First-principles data

r2SCAN+rVV10 predicts that amorphous Si31As19Se37Te13 (remark: a learned potential made the glass) has a mass per unit volume of 3.76 g/cm3.
r2SCAN+rVV10 with HSE06 band edges predicts that F on Se's site in HgZn2Se3 (Cc) (site 4a at 0.14 0.09 0.4, in the growth that favours it most) has a midgap formation energy of 0.95 eV.
r2SCAN meta-GGA gives SrPdF6 (R-3) a valence-band hole effective mass within the ab plane of 5.2 m0 and a m$_{h}$* along c of 12 m0.
AM05 predicts that Sr2MgMoO6 (P-1) has a calculated band gap E$_{g}$ of 2.25 eV. In the lab, it shows an optical gap of 2.7 eV (at room temperature, from the onset of optical absorption).
r2SCAN meta-GGA predicts that Pd$_{2}$Bi (I4/mmm) has a C$_{11}$ of 131 GPa, a C$_{12}$ of 115 GPa, a C$_{13}$ of 108 GPa, a C$_{33}$ of 202 GPa, a C$_{44}$ of 19.2 GPa and a C$_{66}$ of 48.5 GPa.
r2SCAN meta-GGA gives monoclinic MgZn2SeTeS (Cm) (remark: doubtful) a hole effective mass (harmonic mean over directions) of 0.385 m0.
r2SCAN meta-GGA predicts that La$_{4}$Ir$_{2}$Pt (I$\bar{4}$2d) has an average partial charge on lanthanum by Bader partitioning of 1.37 e, an average partial charge on iridium by Bader partitioning of -1.89 e and an average partial charge on platinum by Bader partitioning of -1.68 e.
HISS gives the (100) surface of Cs2TeCl4Br2 (I4/mmm) (11.3 Å film) a surface electron affinity χ of 3.52 eV.
HSE12 gives the (100) surface of SrSnS2 (Pmn21) (10.4 Å film) a surface electron affinity χ of 2.98 eV.
r2SCAN meta-GGA gives LaAu11Ga (C2/m) a plasma energy of 4.40 eV, an rms band velocity at the Fermi level of 6.95 ×10⁵ m/s, a ρ$_{0}$ × λ of 18.9 ×10⁻¹⁶ Ω m², a min. plasma freq. of 3.79 eV, a maximum plasma energy ħω_p of 4.88 eV and a ρλ product along the best axis of 16.1 ×10⁻¹⁶ Ω m².
r2SCAN+rVV10 gives TbInSb$_{2}$ (P3m1) a decomposition energy ΔE$_{d}$ (compound minus competing phases) of 30 meV/atom and a N(E$_{F}$) of 0.07 per eV per atom.
r2SCAN+rVV10 gives phase II cesium nitrate a bulk modulus K of 25 GPa. In experiments on CsNO3 (P31), the bulk modulus is 19.2 GPa.
r2SCAN+rVV10 with HSE06 band edges predicts that P4/mmm Sr2Nb5O9(001) on Imma Zn2SnO4(010) [spinel (110)] (remark: this method failed a lab check: a barrier's change between two metals on one substrate) has a p-type barrier height of 2.76 eV.
r2SCAN meta-GGA predicts that ordered Ta$_{0.7}$Nb$_{0.3}$ (P2$_{1}$/m) has a density of states at the Fermi level with spin-orbit coupling of 1.26 per eV per atom and a binding energy per atom relative to free atoms (SOC included) of 7.17 eV per atom.
r2SCAN+rVV10 predicts that tantalum pentoxide (100) (C2/c)/ScAl$_{3}$N$_{4}$(010) (Cm) [wurtzite (11-20)] has an ideal work of separation (W$_{sep}$) of 2.73 J/m^2, a shortest interatomic distance across the interface of 1.86 Å and an interface dipole potential of 2.05 eV.
r2SCAN+DMFT at 600 K with a fixed double counting, paramagnetic predicts that LiMn$_{3}$S$_{6}$ (P$\bar{3}$m1) has a band gap of the paramagnetic state from DMFT of 0.0 eV, a largest instantaneous local magnetic moment along one axis from DMFT of 3.10 Bohr magnetons and a long-time μ$_{loc}$ (DMFT) of 2.81 Bohr magnetons.
DFT-LDA predicts that a 2D sheet of ScSe$_{5}$ (Cmcm) (number of layers: 2) (remark: doubtful) has an energy of cleavage of 0.17 J/m^2.
r2SCAN+rVV10 predicts that K$_{3}$NdSm$_{2}$Se$_{6}$ (C2/m) has an E(VB) − E(VB−1) of 0.00 eV.
r2SCAN meta-GGA gives TaZnAl (Imma) a C$_{11}$ of 353 GPa, a C$_{12}$ of 89.1 GPa, a C$_{13}$ of 86.7 GPa, a C$_{22}$ of 332 GPa, a C$_{23}$ of 66.5 GPa and a C$_{33}$ of 350 GPa.
HSE06 hybrid DFT predicts that ScAlCO (P63mc) has a V/N of 11.5 A^3/atom. In the lab, ScAlCO (R-3m) shows a volume of 11.55 Å³/atom (293 K, diffraction).
r2SCAN meta-GGA gives CsCm$_{2}$F$_{8}$ (C2/m) a Cm magnetic moment of 6.04 Bohr magnetons.
DFT (PBEsol) gives ScPt$_{2}$Cu (P4/mmm) (lattice parameters set to ScPt$_{2}$Hg values) a mean density of states in a window of roughly ±0.2 eV centred on E$_{F}$ of 0.205 states/eV per atom and a mean Fermi velocity ⟨v$_{F}$⟩ of 5.306 10⁵ m/s.
r2SCAN meta-GGA predicts that the InGaP$_{2}$(110)–thulium interface has an areal energy density of the interface of -3.59 J/m^2.
r2SCAN+rVV10 with HSE06 band edges gives a molybdenum disulfide/tungsten diselenide van der Waals heterostructure a conduction-band offset (top layer minus the bottom layer) of -0.633 eV.